Calculated properties

formula  space group  system  functional  remark  result  measured
BaZrN$_2$  P4/nmm  -  perturbation theory (r²SCAN)  -  electronic contribution to the dielectric constant as entered in AMSET 6.8  -
hexagonal La$_2$O$_3$  -  vacancy-mediated sulfur diffusion on the oxygen sublattice, net charge 0  r²SCAN  At the highest saddle the closed shell isn't the lowest electronic state; In r2SCAN a state with 2 unpaired electrons is lower at the lowest form or the saddle, and no path was calculated in it; this method missed its lab check  (0 0 1) in-plane migration barrier 2.98 eV  -
CrRu$_5$Ir$_6$  Cmmm  -  r²SCAN  -  product of resistivity and electron mean free path along the least favourable axis 9.92 ×10⁻¹⁶ Ω m²  -
Ti$_4$PN$_2$  Cmcm  -  r²SCAN  -  bulk elastic modulus 214 GPa  -
SrCa$_{12}$Mg$_6$  R$\bar{3}$  -  r²SCAN  -  cell volume per atom 36.6 Å³ per atom  -
Au$_3$AsS$_3$  R3c  -  r²SCAN  -  electron–LO-phonon coupling constant α$_e$ 0.141; E$_b$ (electron polaron) 3.6 meV; electron polaron effective mass 0.39 mₑ; hole polaron coupling constant (Froehlich alpha) 0.239; binding energy E$_{pol}$ of a hole polaron 6.1 meV; polaronic hole mass 1.2 mₑ  -
SrCa2LaAu4  R-3m  (10-11) surface, ending in Sr over Au  r²SCAN  -  E$_{vac}$ − E$_F$ 2.63 eV  -
La2SiO5  P21/c  Fe substituting for Si, 1 in 4  PBEsol  -  net μ$_{spin}$ per cell 4 μ_B; highest spin moment of any atom 2.706 μ_B  -
KIrCl6  F-43m  -  r²SCAN+rVV10  -  elastic tensor component C$_{11}$ 20.6 GPa; elastic tensor component C$_{12}$ 15.3 GPa; elastic tensor component C$_{44}$ 9.1 GPa  -
L12 ThRh$_3$ (111)/hexagonal Si$_3$N$_4$ (10$\bar{1}$0)  -  -  r²SCAN+rVV10  this method failed a lab check: work of separation  ideal work of separation 2.90 J/m2  -
GeTe  Cmcm  -  r²SCAN+rVV10  -  G 16 GPa; Young's modulus E 40 GPa  GeTe (R3m): shear modulus = 23.4 GPa (ultrasonic pulse-echo time of flight), Young's modulus = 50.9 GPa (resonant ultrasound spectroscopy at room temperature)
amorphous Sb40S32Se28  -  -  r²SCAN+rVV10  a learned potential made the glass  average Z*(S) -2.21 e; average Z*(Sb) 3.23 e; average Z*(Se) -2.09 e  -
Sr$_5$(AsO$_4$)$_3$F apatite  -  -  r²SCAN  -  principal component of the electric field gradient at the arsenic site 0.57 ×10²¹ V/m²; electric field gradient asymmetry η at the arsenic nucleus 0.43; As quadrupolar coupling constant C$_Q$ (absolute value) 4.27 MHz; highest-frequency As NQR line 2.20 MHz; principal component of the electric field gradient at the fluorine site -1.10 ×10²¹ V/m²; electric field gradient asymmetry η at the fluorine nucleus 0.00  -
amorphous Fe79P16Si5  -  -  r²SCAN  a learned potential made the glass  ρ 7.04 g/cm³  -
ordered AlSb$_{0.5}$As$_{0.5}$  Cmmm  1/1 superlattice  r²SCAN+D4  -  cell volume per atom 27.0 Å³ per atom  -
Y$_3$IrAl$_3$GeSi  P$\bar{6}$  -  r²SCAN  -  4d-projected local density of states at the Fermi level per eV per yttrium atom 0.42; 5d-projected local density of states at the Fermi level per eV per iridium atom 0.21; 3p-projected local density of states at the Fermi level per eV per aluminum atom 0.13; 4s-projected local density of states at the Fermi level per eV per germanium atom 0.011; 4p-projected local density of states at the Fermi level per eV per germanium atom 0.073; 3p-projected local density of states at the Fermi level per eV per silicon atom 0.072  -